Simulation summary

Calculations on monoclinic Nb$_{2}$Ta$_{2}$Zr$_{3}$HfGe$_{4}$ (C2, monoclinic) with HSE06 hybrid DFT yield an atomic volume of 18 Å^3/atom.
Calculations on triclinic TiMn$_{7}$Ca$_{7}$SrO$_{23}$ (P1, triclinic) with HSE06 hybrid DFT yield a largest magnitude of the magnetisation integrated over one Mn-centred atomic sphere of 3.21 μB.
With DFT (PBEsol), we obtain for rhombohedral V$_{2}$S$_{3}$ (R$\bar{3}$c, rhombohedral) (under 6 GPa pressure) a softest optical mode frequency at q = 0 (negative if unstable) of 151.8 cm⁻¹.
With r²SCAN+rVV10 shifted to the HSE06 gap, we obtain for orthorhombic MnNa$_{2}$Se$_{2}$ (Ibam, orthorhombic) an energy at which direct absorption first reaches 1 per micrometre of 3.20 eV, a calculated offset of the absorption onset above the band gap of 0.19 eV, an energy at which direct absorption first reaches 10 per micrometre of 3.42 eV, a 589 nm absorption coefficient due to k-conserving transitions of 0.00 per μm and a maximum theoretical PV efficiency for a 0.5-micrometer-thick absorber (direct absorption only) of 2.6 %.
With r2SCAN meta-GGA, we obtain for cubic Mn$_{23}$Yb$_{6}$ (Fm$\bar{3}$m, cubic) an atomic volume of 18 Å^3/atom.
With HSE06+SOC, we obtain for HgGa4Sb4Te (R3m) a Seebeck coefficient S$_{a}$ of the undoped material at room temperature of -385 μV K⁻¹, a Seebeck coefficient S$_{a}$ of the undoped material at 600 K of -234 μV K⁻¹ and a Seebeck coefficient S$_{a}$ of the undoped material at 900 K of -212 μV K⁻¹.
Calculations on orthorhombic Al$_{5}$IrSc$_{6}$ (Cmmm, orthorhombic) with r2SCAN meta-GGA yield an atomic volume of 19 Å^3/atom.
With r²SCAN+rVV10, we obtain for monoclinic AgCO$_{2}$ (P2$_{1}$/c, monoclinic) a formation energy per atom of -0.9 eV atom⁻¹. Experimentally, AgCO2 (P21/c) has a formation enthalpy of -337 kJ/mol, or -0.872 eV per atom.
Calculations on triclinic Zn$_{6}$VO$_{16}$P$_{3}$ (P1, triclinic) with r2SCAN meta-GGA yield an elastic constant C$_{24}$ of 9.8 GPa, an elastic constant C$_{25}$ of -2.2 GPa, an elastic constant C$_{26}$ of 1.0 GPa, an elastic constant C$_{34}$ of -1.0 GPa, an elastic constant C$_{35}$ of -1.1 GPa and an elastic constant C$_{36}$ of -0.4 GPa.
With TM, we obtain for HfZr2TiTe8 (P2/m) (at 4 GPa) a mean density of states in a window of roughly ±0.4 eV centred on E$_{F}$ of 0.361 states/eV per atom.
With r²SCAN+rVV10, we obtain for a-Ti$_{18.9}$Hf$_{9.3}$Al$_{6.2}$O$_{65.6}$ (remark: a learned potential made the glass) an isochoric specific heat capacity from harmonic phonons at 100 K of 0.170 kJ/(kg K), an isochoric specific heat capacity from harmonic phonons at 150 K of 0.274 kJ/(kg K), an isochoric specific heat capacity from harmonic phonons at 200 K of 0.359 kJ/(kg K), an isochoric specific heat capacity from harmonic phonons at 250 K of 0.425 kJ/(kg K), an isochoric specific heat capacity from harmonic phonons at room temperature of 0.474 kJ/(kg K) and an isochoric specific heat capacity from harmonic phonons at 400 K of 0.538 kJ/(kg K).
With HSE06 hybrid DFT, we obtain for monoclinic MoCu$_{2}$O$_{5}$ (C2/m, monoclinic) a calculated E$_{g}$ (direct) of 3.16 eV and a calculated band-gap energy (incl. SOC) of 3.07 eV.